formula; symmetry; system; theory; remark; result; measured
GeH (germanium monohydride); P-3m1; 2D form, 3 layers; rev-vdW-DF2; -; cleavage energy 0.17 J/m2; -
Al2PSb; P-4m2; at 1 GPa; DFT-PBE; doubtful; mean electron mass 0.20 m_e; -
CdCrF6Li; P-31c; -; r2SCAN+U; -; volume 11.9 Å³/atom; -
K8HfTi3O12; Amm2; -; DFT-r2SCAN; -; "density 3.51 g/cm³; cohesive energy 5.22 eV/atom"; -
AgTe3I; Pmna; -; r2SCAN+rVV10; -; volume 34.1 Å³/atom; volume 33.55 Å³/atom (diffraction)
B2 CuZn; -; +1% biaxial strain in the (111) plane; DFT-PBEsol; -; volume 12.5 Å³/atom; unstrained CuZn (Pm-3m): volume 12.77 Å³/atom (diffraction)
Be2BrF3; C2; -; DFT-r2SCAN; -; "mass of the electrons' large polaron 0.750 mₑ; Fröhlich coupling α of the electrons 1.99; binding of the electrons' large polaron 166.1 meV; Fröhlich coupling α of the holes 6.47; mean energy of the longitudinal polar phonons 81 meV; electronic permittivity behind the polarons 2.14"; -
AlSiY; Cmcm; -; DFT-PBEsol; -; "density 4.16 g/cm³; states at Fermi level 0.30 per eV per atom"; -